crystal & symmetry & case & experiment & theory & remark & result \\
\hline
Ga$_{10}$ZnPdTi$_4$(001) surface & Pmmm & - & - & DFT (r2SCAN) & on the PdZn side of (001), next to Pd & E$_a$(H$_2$(g) dissociative adsorption, r2SCAN) 0.47 eV; H$_2$ dissociation TS energy (r2SCAN) 0.47 eV \\
Sm$_5$Pm$_3$N$_8$ & R$\bar{3}$m & - & - & r²SCAN shifted to the HSE06 gap & 4f levels left out & computed absorption threshold measured from the band-gap energy 0.10 eV; absorption threshold for vertical transitions at α = 10 μm⁻¹ 0.84 eV; optical absorption coefficient for vertical transitions at a wavelength of 589 nm 24 per μm; ideal solar cell efficiency η (thickness L = 0.5 μm, direct absorption) 19.8 % \\
ordered SrZr$_{0.75}$Ti$_{0.25}$O$_3$ & P$\bar{1}$ & - & - & hybrid DFT (HSE06) & - & computed band gap with SOC 4.24 eV \\
monoclinic Al$_2$O$_3$(100)/MgMoN$_2$(10$\bar{1}$2) interface & - & - & - & r²SCAN+rVV10 with HSE06 band edges & - & ΔE$_v$ (Al$_2$O$_3$ relative to MgMoN$_2$) -3.34 eV; ΔE$_c$ (Al$_2$O$_3$ relative to MgMoN$_2$) 2.02 eV \\
Cr$_2$V & Fd$\bar{3}$m & - & - & DFT-PBEsol & - & minimum optical phonon frequency ω$_{min}$ at the Γ point (imaginary modes negative) 210.4 cm-1 \\
MoBaRbF$_6$ & P$\bar{3}$1c & - & - & r²SCAN + SOC & - & total spin magnetisation (μ₀M_spin) 0.20 T \\
gallium arsenide & - & Cl$_{As}$ center, defect formation energy minimized over growth conditions & - & r²SCAN with HSE06 band edges & further charges may be stable & defect formation energy of the +2 charge state for E$_F$ at the valence band edge 0.48 eV; defect formation energy of the +1 charge state for E$_F$ at the valence band edge 1.62 eV; defect formation energy of the 0 charge state for E$_F$ at the valence band edge 2.56 eV; defect formation energy of the -1 charge state for E$_F$ at the valence band edge 4.00 eV; defect formation energy of the -2 charge state for E$_F$ at the valence band edge 5.77 eV; defect formation energy of the -3 charge state for E$_F$ at the valence band edge 7.45 eV \\
BaNi$_2$P$_2$O$_8$(01$\bar{1}$2) surface & R$\bar{3}$ & O termination above Ni, from the bulk band edges & - & r²SCAN+U & - & surface IP 6.90 eV \\
AlBiCl$_6$ & P2$_1$/c & - & - & r²SCAN+rVV10 & - & Bi RMS displacement per axis at 298 K 0.151 Å; Al RMS displacement per axis at 298 K 0.156 Å; Cl RMS displacement per axis at 298 K 0.186 Å \\
Bi$_4$Cu$_3$La$_3$ & I$\bar{4}$3d & C$_{Bi}$ center, defect formation energy minimized over growth conditions & - & r²SCAN+rVV10 with HSE06 band edges & - & defect formation energy with E$_F$ halfway between the VBM and CBM 4.09 eV \\
PuHgTlCl$_6$ & P$\bar{3}$1c & - & - & r²SCAN+U & - & mean atomic volume 32.9 A^3/atom \\
molybdenum sulfide selenide & P$\bar{3}$m1 & - & MoSeS (P3m1): optical gap 1.68 eV (film, 1 layer, photoluminescence) & HSE06, with r²SCAN's spin-orbit correction & - & computed bandgap of the PV cell absorber 1.29 eV \\
RhNi$_2$Ge & Fmmm & - & - & DFT (r2SCAN) & - & R at λ = 450 nm 59 %; R at λ = 550 nm 62 %; R at λ = 633 nm 61 %; R at λ = 650 nm 61 % \\
HfGa$_3$/β-Ga$_2$O$_3$(001) Schottky contact & - & - & - & r²SCAN with HSE06 band edges & this method failed its lab check & Schottky barrier to the conduction band -0.01 eV; Schottky barrier to the valence band 4.20 eV \\
yttrium scandate & Ibca & Zr$_{Sc}$ center, Wyckoff position 8c at (0.46, 0, 0.25) & - & DD-RSH-CAM & - & luminescence band width at 300 K for capture of a hole by the defect with charge 0 0.77 eV \\
Na2RhP2 & P4/mbm & - & - & DFT (r2SCAN) & - & average QTAIM atomic volume of Na 8.9 Å3; average QTAIM atomic volume of Rh 23.5 Å3; average QTAIM atomic volume of P 21.9 Å3 \\
BaP$_{10}$ & Cmc2$_1$ & electrons in the conduction band & - & HSE06 + SOC & - & 900 K Seebeck coefficient when doped to 1e+18 carriers per cubic centimeter -751 μV/K; 900 K Seebeck coefficient when doped to 1e+19 carriers per cubic centimeter -553 μV/K; 900 K Seebeck coefficient when doped to 1e+20 carriers per cubic centimeter -355 μV/K; 900 K Seebeck coefficient when doped to 1e+21 carriers per cubic centimeter -159 μV/K \\
CuAl2-type iron digermanide & - & -2.4% [001] uniaxial strain & - & DFT (r2SCAN) & - & minimum optical phonon frequency ω$_{min}$ at the Γ point (imaginary modes negative) 139.6 cm-1 \\
Fe(111) grown on trigonal La$_2$O$_3$(0001) & - & - & - & r²SCAN+rVV10 & - & shortest interfacial contact distance 1.91 Å; interface dipole barrier 1.20 eV \\
SrAl$_3$CmO$_7$ & Cmm2 & - & - & DFT (r2SCAN) & - & V$_{zz}$(Sr) -7.10 ×10²¹ V/m²; EFG asymmetry parameter η at the Sr site 0.24; unsigned quadrupole coupling constant (QCC) of Sr 52.4 MHz; maximum strontium nuclear quadrupole resonance (NQR) frequency 8.69 MHz \\
PdIn & Pm-3m & - & - & DFT (r2SCAN) & - & mean atomic volume 17.5 A^3/atom \\
UPt4Ge12 & Im-3 & - & - & DFT (r2SCAN) & - & mean Bader charge on uranium atoms 1.67 e; mean Bader charge on platinum atoms -1.01 e; mean Bader charge on germanium atoms 0.20 e \\
Ca1 F8 Na2 Pb1 & Pmmm, #47 & - & - & r²SCAN shifted to the HSE06 gap & - & absorption threshold for vertical transitions at α = 1 μm⁻¹ 3.99 eV; computed absorption threshold measured from the band-gap energy 0.87 eV; absorption threshold for vertical transitions at α = 10 μm⁻¹ 4.40 eV; optical absorption coefficient for vertical transitions at a wavelength of 589 nm 0.00 per μm; ideal solar cell efficiency η (thickness L = 0.5 μm, direct absorption) 0.1 % \\
Rh$_5$Ir$_4$ & I4/mmm & neutral Rh$_{Ir}$ center, 27 atoms per supercell & - & HSE12 & - & N(E) within ~0.4 eV of E$_F$ 0.748 states/eV per atom \\
SnRu$_5$Sc$_4$ & P4/mmm & - & - & DFT (r2SCAN) & metallic, and in good metals electrons carry most of the heat & K/μ 2.23; v$_l$ 5.61 km/s; shear wave velocity 2.97 km/s; average acoustic velocity 3.32 km/s; Θ$_D$ 390 K; κ$_{min}$ 1.0 W/m·K \\
Rb2BiInTe4 & I-42m & - & - & r²SCAN+rVV10 & - & m*$_{DOS}$ (electrons) 3.4 m0; effective density of states for electrons at T = 300 K 1.6e+20 cm⁻³; CB1–CB2 separation 0.44 eV; hole effective mass m$_h$* 0.53 m0; m*$_{DOS}$,h 1.1 m0; effective density of states in the valence band at 300 K 2.7e+19 cm⁻³ \\
barium orthotellurate & R$\bar{3}$ & at a temperature of 600 K & - & DFT (r2SCAN) & - & a-axis lattice thermal conductivity 1.6 W/m·K; phonon thermal conductivity along b 1.6 W/m·K; phonon thermal conductivity parallel to c 1.4 W/m·K \\
Zn$_2$MgCa$_2$ & Cmmm & - & - & DFT (r2SCAN) & - & hyperbolic bandwidth 0.00 eV; average imaginary part of the interband relative permittivity (800–2500 nm) 35 \\
In5GaAs3PSb2 & P1 & +2.4% biaxial strain in the (010) plane, other dimensions held & - & r²SCAN+D3(BJ)-ATM & - & strain energy per atom 11.90 meV atom⁻¹; avg. in-plane stress (+ = tension) 2.643 GPa \\
GaBa$_3$N$_3$(0001) surface & P6$_3$/m & - & - & r²SCAN+rVV10 & - & surface energy γ 0.55 J m-2 \\
Mg10Si3O14F4 & Pnnm & - & - & DFT (r2SCAN) & - & ν of the strongest IR band 386 cm-1; integrated IR intensity (strongest peak) 1779 km/mol; summed IR intensity ΣI_IR 17981 km/mol; highest infrared-active longitudinal optical mode frequency 1005 cm-1 \\
Al$_{14}$NiMgTl$_2$F$_{48}$ & R3m & temperature: 300 & - & Boltzmann equation in r²SCAN & - & r2SCAN average phonon linewidth-to-frequency ratio at 300 K 1.9 %; wave-like tunneling fraction of the lattice thermal conductivity at 300 K from the Boltzmann transport equation with r2SCAN 31.35 % \\